First-principles data

Formula	Symmetry	Case	observed	Theory	Remark	Result
Sc6PtZn3	P21/m	-	-	r2SCAN meta-GGA	-	DOS(EF) (with SOC) 0.66 per eV per atom; cohesive energy with SOC 3.85 eV/atom
Ac2PuO6	Pnnm	-	-	r2SCAN+U	-	Ac 6d orbital occupancy per atom 1.0; occupied Ac 6d band centre relative to the VBM -2.68 eV; Ac 5f orbital occupancy per atom 0.4; occupied Ac 5f band centre relative to the VBM -2.12 eV; Pu 6d orbital occupancy per atom 1.5; occupied Pu 6d band centre relative to the VBM -3.49 eV
NaHS (sodium hydrogen sulfide)	R3m	(11-20)-oriented surface, 6.6 Å thick film	-	r2SCAN+D4	-	surface electron affinity χ 1.83 eV
Ti3O3N2	Cmcm	V_O, frac. coords [0, 0.04, 0.12], Wyckoff symbol 8f	-	HSE06 hybrid DFT	further charges may be stable	charge-state transition level (+2/+1) referenced to the VBM 2.69 eV; charge-state transition level (+2/+1) under the CBM 0.04 eV; charge-state transition level (+1/0) referenced to the VBM 2.72 eV; donor ionization energy (+1/0) 0.01 eV
RbFeMo2O8 (rubidium iron molybdate)	P-3	-	ordered moment 3.9 μB (for Fe)	HSEsol	not the ground state	maximum spin magnetic moment on a single atom 4.190 μB
InGaAl2Sb4	P-42m	-	-	DFT (PBEsol)	-	formation enthalpy -0.10 eV/atom
Ag2CuP2O7	C2/c	-	-	HSE06 hybrid DFT	-	calculated lowest direct bandgap 3.33 eV
CeSeF	P4/nmm	-	-	r2SCAN meta-GGA	-	energy above the convex hull 0.0 meV per atom; cohesive energy of the solid 5.69 eV/atom; ρ 6.57 g/cm3
Pm-3m ScAl3(100) on Fm-3m KF(100)	-	-	-	r2SCAN+rVV10	-	shortest distance across the interface 2.12 angstrom; interface dipole (ID) 4.36 eV
Li3Mn2PaSe6	C2/m	-	-	r2SCAN shifted to the HSE06 gap	-	index of refraction at 589 nm for light polarized perpendicular to the ab-plane 2.73; nb(589 nm) 3.05; refractive index na at 589 nm 3.06
RhCuAuZn	Pmmm	-	-	r2SCAN meta-GGA	-	interband contribution to ε2 at 3 eV 15; interband contribution to ε2 at 5 eV 6.2
Y4CuGe8	Pmm2	-	-	r2SCAN meta-GGA	-	product of resistivity and electron mean free path along the least favourable axis 106 ×10⁻¹⁶ Ω m²
CoMn5S8	F-43m	-	-	r2SCAN meta-GGA	-	real part of the dielectric constant at a wavelength of 633 nm 7.8; imaginary part of the relative permittivity at 633 nm 8.2
Sr3Zn4Ge4	Immm	(114)-oriented surface	-	r2SCAN+rVV10	-	surface energy σ 0.94 J/m²
Sc4SiS2	R-3m	-	-	r2SCAN+rVV10	-	K0 80 GPa
C2/c Cu6Sn5(001) on P42/mnm TaO2(110)	-	-	-	r2SCAN+rVV10	-	shortest distance across the interface 1.93 angstrom; ΔΦ (film relative to the substrate) 0.86 eV
film of cubic BN(110) on IrO2(100)	-	-	-	r2SCAN+rVV10	this method missed its lab check	film k-value (static, out-of-plane) 7.14
La4NiZn3	P4/mmm	-	-	r2SCAN meta-GGA	-	K0 53 GPa
Zr6NiSb2	P-62m	-	-	r2SCAN meta-GGA	-	magnitude of the Sb quadrupole coupling constant 22.4 MHz; highest nuclear quadrupole resonance frequency of antimony 6.71 MHz
Sc2Rh5SiB2	P4/mbm	-	-	r2SCAN meta-GGA	-	G 109 GPa; modulus of elasticity in tension 281 GPa; Poisson's ratio 0.29; ρ 8.44 g/cm3; K 226 GPa; universal anisotropy index (5G_V/GR + KV/KR − 6) 0.09
monoclinic Cu2SiS3	Cc	-	-	r2SCAN + SOC	The undoped crystal's own electrons and holes change the coefficient by 10 μV/K or more up to 10¹⁹ per cm³ at 900 K, and the second set's often at heavier doping and lower temperature too. Those values hang on the gap, and on giving electrons and holes the same relaxation time. r2SCAN usually makes a gap too narrow. HSE06 gives these bands a gap of 1.75 eV	intrinsic thermopower at 600 K -271 μV/K; intrinsic thermopower at 900 K -241 μV/K
YInGa2S6	C2/c	-	-	HSE06 hybrid DFT	-	calculated VBM–CBM gap 2.36 eV
CuNb4S8	P63/mmc	-	-	r2SCAN meta-GGA	-	volume-specific absorption cross-section σ_abs/V of a small sphere in H₂O (400–700 nm) 5.2 μm²/μm³; volume-specific absorption cross-section σ_abs/V of a small sphere in H₂O (700–1350 nm) 7.2 μm²/μm³
GeSi8C3	Pmm2	neutral V_Si (site 2 of 5), calculated in a cell of 48 atoms	-	GFN1-xTB (tight binding)	-	density of states N(E) averaged over approximately EF ± 0.4 eV 0.238 states/eV per atom
Rh7Pt3	C2/m	-	-	r2SCAN meta-GGA	metallic, and in good metals electrons carry most of the heat	Pugh's ductility index (B/G) 2.02; longitudinal wave speed cL 5.52 km/s; speed of sound (transverse waves) 3.01 km/s; mean sound velocity vm 3.36 km/s; Debye temperature 414 K; κL,min 1.1 W/m-K
Ni4CuAl3	P4/mmm	-	-	DFT (PBEsol)	-	lowest optical phonon frequency at Γ (imaginary shown as negative) 116.4 cm-1; basal-plane resistivity due to electron-phonon scattering at room temperature 6.646 uOhm cm; phonon-limited resistivity along the c axis at room temperature 8.259 uOhm cm; electron-phonon mass enhancement parameter λ 0.223; average distance an electron travels between collisions at room temperature 14.80 nm
Ga2SnGeS6	Fdd2	based on the r²SCAN-rVV10 crystal structure	-	HSE06 hybrid DFT	-	calculated VBM–CBM gap 2.19 eV
SrAg4Al6	P-6m2	-	-	r2SCAN meta-GGA	-	interband contribution to ε2 at 3 eV 15; interband contribution to ε2 at 5 eV 3.2
LaSeS5	P1	-	-	HSE06 hybrid DFT	-	calculated lowest direct bandgap 1.36 eV; calculated Eg (with SOC) 1.18 eV
Ta3NbRu	C2/m	-	-	r2SCAN meta-GGA	-	D(EF) 0.52 per eV per atom
AuCoS2	P63/mmc	(11-20)-oriented surface, 5.0 Å thick film	-	r2SCAN+rVV10	doubtful: it includes the strain energy of another functional's geometry	surface energy σ 1.13 J/m²
Sr3Ge2B6O16	P-1	Sb on Ge's site	-	r2SCAN with HSE06 band edges	-	acceptor ionization energy (0/-1) 3.58 eV; charge-state transition level (0/-1) under the CBM 3.03 eV